Computed values

rhombohedral Ni1 Pd2 Sn4 (R3̄m) by the bands' velocities (r²SCAN, with PBEsol's spin-orbit correction) -> plasma energy ħω_p calculated with r2SCAN, including any SOC shift 6.30 eV
Rb2CuCl5 (I4mm) by r²SCAN+rVV10 shifted to the HSE06 gap -> calculated energy difference ΔE (absorption onset minus band gap) 0.22 eV, direct absorption edge (α = 10 μm⁻¹) 1.39 eV, absorption coefficient at 589 nm from direct transitions 32 per μm, theoretical maximum power conversion efficiency of a 0.5 μm thick solar cell from direct absorption 25.8 %
inverse Heusler Mn2CoGe (F-43m) by LDA (remark: doubtful: the average over energy may be far from the value at the Fermi level itself, and can even change the other way) -> spin polarization around the Fermi energy 59.12 %
monoclinic C1 S5 Y5 (C2/m) by r2SCAN -> electronic density of states at the Fermi level N(EF) 0.19 per eV per atom
LaMnGe (P4/nmm), +2% uniaxial strain along [001] by LDA -> DOS within ~0.2 eV of EF 1.031 states/eV per atom, spin polarization around the Fermi energy -58.78 %, maximum spin magnetic moment on a single atom 1.629 μ_B, MAE (positive for easy axis) 0.223 meV atom⁻¹, magneto-crystalline anisotropy energy (MAE) per volume (positive values favour an easy axis) 1.803 MJ/m³, mL (most magnetic element) 0.021 μ_B [measured: unstrained LaMnGe (P4/nmm): ordered moment = 3.58 μB (for Mn, 2 K, neutron powder diffraction)]
CaCuF6 (C2/m) by r2SCAN (remark: elastically unstable) -> C44 15.9 GPa, C55 32.4 GPa, C66 26.1 GPa, C15 4.7 GPa, C25 -5.9 GPa, C35 33.5 GPa
orthorhombic Fe1 Pd5 Pt2 (Pbam) by r2SCAN -> ⟨V_Bader⟩(Fe) 10.1 Å^3, ⟨V_Bader⟩(Pd) 14.6 Å^3, ⟨V_Bader⟩(Pt) 17.3 Å^3
tetragonal Cr1 Ni14 Pt1 (P4/mmm) by r²SCAN+SOC -> spin contribution to the magnetization 0.90 T
orthorhombic As2 Ga5 P2 Sb1 (Imm2) by PBEsol -> longitudinal acoustic velocity (polycrystalline average) 5.065 km s⁻¹, vt (polycrystal) 2.933 km s⁻¹, elastic Debye temperature θD 342.4 K
trigonal O8 Rb1 U1 V2 (P3̄m1) by HSE06 -> calculated bandgap 3.36 eV
orthorhombic Co1 Hf6 N4 (Cmcm) by r2SCAN -> calculated bandgap 0.00 eV
orthorhombic Ag1 Ba1 S1 Te2 Y1 (Cmcm) by r²SCAN+rVV10 -> E_f -1.63 eV/atom
InSb3Te6 (P21/m) by r²SCAN+rVV10 -> modulus of rigidity (G) 8 GPa, Young's modulus 21 GPa
trigonal As2 Fe1 K3 O6 (P3̄m1) by r²SCAN+U -> maximum sphere-projected spin moment 4.04 μ_B
cubic Cd3 Hg1 Se4 (P4̄3m) by r²SCAN+SOC (remark: The undoped crystal's own electrons and holes change the coefficient by 10 μV/K or more up to 10¹⁸ per cm³ at 600 K and up to 10¹⁹ at 900 K, and the second set's often at heavier doping and lower temperature too. Those values, of which some even have their sign reversed, hang on the gap, and on giving electrons and holes the same relaxation time. r2SCAN usually makes a gap too narrow. HSE06 gives these bands a gap of 0.94 eV) -> intrinsic Seebeck coefficient at 300 K -681 μV K⁻¹, intrinsic Seebeck coefficient at 600 K -334 μV K⁻¹, intrinsic Seebeck coefficient at 900 K -217 μV K⁻¹
tetragonal Ni4 Si1 Zn3 (P4/mmm) by r2SCAN -> bare conduction-electron plasma energy Ep 5.48 eV, lowest principal unscreened plasma frequency 5.16 eV, energy of the lowest-lying plasmon 16.88 eV, plasmonic figure of merit −ε′/ε″ at 633 nm 0.56, solar absorptivity of the opaque material 37 %, visible transmittance T_vis at a film thickness of 10 nm 38 %
monoclinic Ge1 Mg2 O6 Ti1 (C2/m) by rigid-ion Morse (force field) -> lowest zone-centre optic mode frequency (negative when imaginary) 107.5 1/cm
monoclinic zirconium(IV) oxide, vanadium diffusing interstitially, 2+ charge state, unpaired electrons: 3 by RPA+ on r²SCAN's orbitals (remark: this method missed its lab check) -> ΔEm ([1 0 1] direction) 2.47 eV
orthorhombic Ga1 Np1 Rb2 S5 (Cmc2₁) by r²SCAN+rVV10 -> number of 4p electrons per rubidium atom in filled states 6.0, occupied Rb 4p band centre relative to the VBM -10.18 eV, number of 4s electrons per gallium atom in filled states 1.0, occupied Ga 4s band centre relative to the VBM -7.65 eV, number of 4p electrons per gallium atom in filled states 1.7, number of 6d electrons per neptunium atom in filled states 2.5
Zr₂InN MAX phase, (202̄1) surface plane by r2SCAN -> surface energy 1.57 J m⁻²
Mn4FeAl5 (P4/mmm) by r2SCAN -> C11 235 GPa, C12 27.1 GPa, C13 79.9 GPa, C33 119 GPa, C44 112 GPa, C66 59.2 GPa
Ca2Pt3PdAl4 (P-4m2), neutral Al-on-Pd antisite, 40-atom cell by r²SCAN+D3(BJ) -> DOS within ~0.4 eV of EF 0.454 states/eV per atom
tetragonal In2 Pd2 Sr1 (I4/mmm) by r2SCAN -> Sr 4d contribution to N(EF) in states per eV per Sr atom 0.36, Pd 4d contribution to N(EF) in states per eV per Pd atom 0.19, In 5s contribution to N(EF) in states per eV per In atom 0.052, In 5p contribution to N(EF) in states per eV per In atom 0.53
orthorhombic Ca3 Mg1 O4 (Cmmm), vacant O site, 4h site at (0.26, 0, 0.5) by DD-RSH-CAM (remark: further charges may be stable) -> (+2/+1) CTL above the VBM 3.53 eV, (+2/+1) CTL below the CBM 3.78 eV, (+1/0) CTL above the VBM 4.87 eV, (+1/0) CTL below the CBM 2.44 eV